First-principles data

With DFT-r2SCAN, we obtain for UO3 (Pm-3m) a ΔH_f of -3.22 eV/atom. In the lab, it shows a formation enthalpy of -1209 kJ/mol (298.15 K, evaluated calorimetric data).

With r2SCAN+rVV10, we obtain for Lu3Ag3Sn2Se8 (R-3m) a ΔH_f of -1.09 eV/atom.

Calculations on Sn2Sr (P63/mmc) with DFT-r2SCAN yield a ΔH_f of -0.51 eV/atom.

Calculations on InCdCl3 (Pnma) with r2SCAN+rVV10 yield a ΔH_f of -1.27 eV/atom.

Calculations on HfCuSiP (P4/nmm) with DFT-r2SCAN yield a ΔH_f of -0.71 eV/atom.

With DFT-PBE, we obtain for Sn2IrLi (Fm-3m) a ΔH_f of -0.27 eV/atom.

Calculations on GaTl3F6 (C2/m) with r2SCAN+rVV10 yield a ΔH_f of -2.38 eV/atom.

Calculations on HfAlC2 (P-6m2) with DFT-r2SCAN yield a ΔH_f of -0.15 eV/atom.

Calculations on Ta3ZrCoSe4 (Pbam) with DFT-r2SCAN yield a ΔH_f of -0.83 eV/atom.

Calculations on Mg2NbBO6 (Pnma) with DFT-r2SCAN yield a ΔH_f of -2.94 eV/atom.

Calculations on Pd3K2Te4 (R-3m) with r2SCAN+rVV10 yield a ΔH_f of -0.65 eV/atom.

With DFT-PBEsol, we obtain for GaBaGe (P3m1) a ΔH_f of -0.58 eV/atom.